La2MgNi4Sb3 (space group No. 115) by r2SCAN → plasma frequency 3.49 eV, Fermi-surface rms average of v_F 4.12 ×10⁵ m/s, figure of merit ρ_0λ 17.8 ×10⁻¹⁶ Ω m², minimum plasma energy ħω_p 2.75 eV, Drude plasma energy (maximum over directions) 3.81 eV, resistivity–mean free path product along the best axis 14.7 ×10⁻¹⁶ Ω m²
Ni2RhCu5 (space group Pbam) by r2SCAN → plasma frequency 3.30 eV, Fermi-surface rms average of v_F 2.62 ×10⁵ m/s, figure of merit ρ_0λ 13.4 ×10⁻¹⁶ Ω m², minimum plasma energy ħω_p 2.96 eV, Drude plasma energy (maximum over directions) 3.79 eV, resistivity–mean free path product along the best axis 11.0 ×10⁻¹⁶ Ω m²
Ag2VSe4 (space group No. 111) by r2SCAN+rVV10 → plasma frequency 2.21 eV, Fermi-surface rms average of v_F 3.16 ×10⁵ m/s, figure of merit ρ_0λ 33.1 ×10⁻¹⁶ Ω m², minimum plasma energy ħω_p 2.08 eV, Drude plasma energy (maximum over directions) 2.27 eV, resistivity–mean free path product along the best axis 32.1 ×10⁻¹⁶ Ω m²
Rh (space group Fm-3m) by r2SCAN → plasma frequency 10.32 eV, Fermi-surface rms average of v_F 6.75 ×10⁵ m/s, figure of merit ρ_0λ 3.21 ×10⁻¹⁶ Ω m²; vs measured: plasma energy = 5.19 eV (from infrared Drude fit, optical); Rh (Fm-3m): product of resistivity and mean free path = 4.5 10⁻¹⁶ Ω m² (film, by Fuchs' model, Fuchs-Sondheimer fit of resistivity against thickness)
HfRuIrGa (space group F-43m) by r2SCAN → plasma frequency 1.11 eV, Fermi-surface rms average of v_F 3.72 ×10⁵ m/s, figure of merit ρ_0λ 177 ×10⁻¹⁶ Ω m²
MgFe4Rh5 (space group No. 123) by r2SCAN → plasma frequency 4.73 eV, Fermi-surface rms average of v_F 5.00 ×10⁵ m/s, figure of merit ρ_0λ 16.7 ×10⁻¹⁶ Ω m², minimum plasma energy ħω_p 3.57 eV, Drude plasma energy (maximum over directions) 5.21 eV, resistivity–mean free path product along the best axis 12.8 ×10⁻¹⁶ Ω m²
MnNi2Ir6 (space group No. 2) by r2SCAN → plasma frequency 3.22 eV, Fermi-surface rms average of v_F 2.49 ×10⁵ m/s, figure of merit ρ_0λ 12.8 ×10⁻¹⁶ Ω m², minimum plasma energy ħω_p 2.39 eV, Drude plasma energy (maximum over directions) 3.94 eV, resistivity–mean free path product along the best axis 9.02 ×10⁻¹⁶ Ω m²
Ca4Pd2Al3 (space group No. 12) by r2SCAN → plasma frequency 3.62 eV, Fermi-surface rms average of v_F 4.83 ×10⁵ m/s, figure of merit ρ_0λ 20.3 ×10⁻¹⁶ Ω m², minimum plasma energy ħω_p 2.93 eV, Drude plasma energy (maximum over directions) 4.31 eV, resistivity–mean free path product along the best axis 15.5 ×10⁻¹⁶ Ω m²
YFeB2 (space group Pnma) by r2SCAN → plasma frequency 1.06 eV, Fermi-surface rms average of v_F 1.41 ×10⁵ m/s, figure of merit ρ_0λ 71.1 ×10⁻¹⁶ Ω m², minimum plasma energy ħω_p 0.88 eV, Drude plasma energy (maximum over directions) 1.20 eV, resistivity–mean free path product along the best axis 52.9 ×10⁻¹⁶ Ω m²
LaMg6Ag2 (space group P4/mmm) by r2SCAN → plasma frequency 5.55 eV, Fermi-surface rms average of v_F 7.38 ×10⁵ m/s, figure of merit ρ_0λ 12.4 ×10⁻¹⁶ Ω m², minimum plasma energy ħω_p 4.30 eV, Drude plasma energy (maximum over directions) 6.09 eV, resistivity–mean free path product along the best axis 10.5 ×10⁻¹⁶ Ω m²
Y3Au4In7 (space group No. 12) by r2SCAN → plasma frequency 3.69 eV, Fermi-surface rms average of v_F 6.16 ×10⁵ m/s, figure of merit ρ_0λ 23.4 ×10⁻¹⁶ Ω m², minimum plasma energy ħω_p 2.70 eV, Drude plasma energy (maximum over directions) 4.67 eV, resistivity–mean free path product along the best axis 15.0 ×10⁻¹⁶ Ω m²
cubic Laves phase GdFe2 by r2SCAN → plasma frequency 3.26 eV, Fermi-surface rms average of v_F 2.85 ×10⁵ m/s, figure of merit ρ_0λ 15.6 ×10⁻¹⁶ Ω m², spin polarisation of the current -32 %